{"compound": "Ta3VS6", "space_group": "P6322", "method": "r2SCAN+rVV10", "volume [Å^3/atom]": 17.4}
{"compound": "monoclinic NbS₂Br₂", "space_group": "C2/m", "method": "DFT-r2SCAN", "volume [Å^3/atom]": 25.9}
{"compound": "orthorhombic Y₂Mg₅Ga₂", "space_group": "Amm2", "method": "DFT-r2SCAN", "volume [Å^3/atom]": 23.0}
{"compound": "Rb3InH6", "space_group": "P21/c", "method": "DFT-r2SCAN", "volume [Å^3/atom]": 19.3}
{"compound": "half-Heusler YNiSb", "system": "-1.5% [001] uniaxial strain", "method": "DFT-PBEsol", "volume [Å^3/atom]": 20.4, "observed": "unstrained YNiSb (F-43m): volume 20.96 Å³/atom (diffraction)"}
{"compound": "Na2Li2Au", "space_group": "P4/nmm", "method": "DFT-r2SCAN", "volume [Å^3/atom]": 25.4}
{"compound": "trigonal SrGaSnH", "space_group": "P3m1", "system": "+3% [0001] uniaxial strain", "method": "PET-OMat-S (machine-learned potential)", "volume [Å^3/atom]": 22.9, "observed": "unstrained SrGaSnH (P3m1): volume 22.59 Å³/atom (diffraction)"}
{"compound": "monoclinic RbB₂F₇", "space_group": "C2", "method": "r2SCAN+rVV10", "volume [Å^3/atom]": 15.1}
{"compound": "hexagonal lanthanum sesquioxide", "system": "6 GPa", "method": "DFT-r2SCAN", "volume [Å^3/atom]": 15.6, "observed": "La2O3 (Ia-3) at ambient pressure: volume 18.62 Å³/atom (diffraction)"}
{"compound": "antifluorite Mg2Ge", "space_group": "Fm-3m", "system": "at 1.5 GPa", "method": "DFT-PBEsol", "volume [Å^3/atom]": 20.9}
{"compound": "wurtzite beryllium monoxide", "method": "DFT-r2SCAN", "volume [Å^3/atom]": 7.0, "observed": "volume 6.90 Å³/atom (diffraction)"}
{"compound": "cubic Mn₄Co₈Sb₃As", "space_group": "Pm3̄m", "method": "DFT-r2SCAN", "volume [Å^3/atom]": 12.9}